1. SrPt₄Au₈ in No. 139: r2SCAN energy above hull 28 meV/atom, cohesive energy 4.23 eV/atom, states at Fermi level 0.46 per eV per atom, unenhanced Sommerfeld coefficient 14.2 mJ/(mol K²), density 16.84 g/cm³, formation energy with spin-orbit coupling -0.236 eV/atom
2. ZrC₂N₄ in No. 60: PET-MAD, harmonic, at constant volume, on a structure that the potential relaxed and DFT didn't harmonic heat capacity at 298 K by a learned potential 90.3 J/(mol K)
3. Ta₃VIr₄ in No. 10: r2SCAN energy above hull 36 meV/atom, cohesive energy 7.75 eV/atom, states at Fermi level 0.62 per eV per atom, unenhanced Sommerfeld coefficient 11.60 mJ/(mol K²), density 18.42 g/cm³, formation energy with spin-orbit coupling -0.623 eV/atom
4. Ti₁₀FeAs₅ in No. 97: r2SCAN energy above hull 36 meV/atom, cohesive energy 4.97 eV/atom, states at Fermi level 0.65 per eV per atom, unenhanced Sommerfeld coefficient 24.5 mJ/(mol K²), density 6.12 g/cm³
5. Ta₃Au in No. 65: PET-OMAD-S (machine-learned potential) lowest optical phonon at the zone centre (negative if imaginary) 45.12 cm⁻¹, mean linear thermal expansion coefficient at 300 K 8.749 10⁻⁶/K, mean Grüneisen parameter at 300 K 2.139, heat capacity at constant pressure at 300 K 98.56 J/(mol K), entropy at 298.15 K 165.84 J/(mol K)
6. Y₃Pd₂Ga in No. 123: r2SCAN energy above hull 57 meV/atom, cohesive energy 4.71 eV/atom, states at Fermi level 0.55 per eV per atom, unenhanced Sommerfeld coefficient 7.80 mJ/(mol K²), density 6.94 g/cm³
7. CoAuO₂ in No. 194: r2SCAN+U vibrational entropy (50 K) 6.0 J/(mol K), vibrational entropy (100 K) 20.4 J/(mol K), vibrational entropy (200 K) 49.2 J/(mol K), vibrational entropy (298 K) 74.8 J/(mol K), vibrational entropy (600 K) 133.2 J/(mol K), vibrational entropy (1000 K) 181.6 J/(mol K)
8. Co₂Cu₂Al₃ in No. 107: PBEsol+DMFT electronic heat capacity coefficient γ 14.784 mJ/(mol K²)
9. SrMoO3 in Imma, +1.5% uniaxial strain along [001], other dimensions held: PBEsol+DMFT electronic heat capacity coefficient γ 6.280 mJ/(mol K²) [experiment: SrMoO3 (Imma): Sommerfeld coefficient 7.9 mJ/(mol K²) (roughly, from the heat capacity, on single crystals)]
10. Ta2AsP3 in P1: PBEsol mean linear thermal expansion coefficient at 300 K 5.529 10⁻⁶/K, mean Grüneisen parameter at 300 K 1.223, heat capacity at constant pressure at 300 K 132.66 J/(mol K), entropy at 298.15 K 147.24 J/(mol K)
11. LaScRuGe₂ in No. 119: r2SCAN energy above hull 81 meV/atom, cohesive energy 5.21 eV/atom, states at Fermi level 0.56 per eV per atom, unenhanced Sommerfeld coefficient 6.60 mJ/(mol K²), density 7.02 g/cm³
12. SrScO(BO₃) in No. 62: r2SCAN vibrational entropy (50 K) 6.3 J/(mol K), vibrational entropy (100 K) 28.0 J/(mol K), vibrational entropy (200 K) 79.1 J/(mol K), vibrational entropy (298 K) 122.5 J/(mol K), vibrational entropy (600 K) 219.8 J/(mol K), vibrational entropy (1000 K) 301.7 J/(mol K)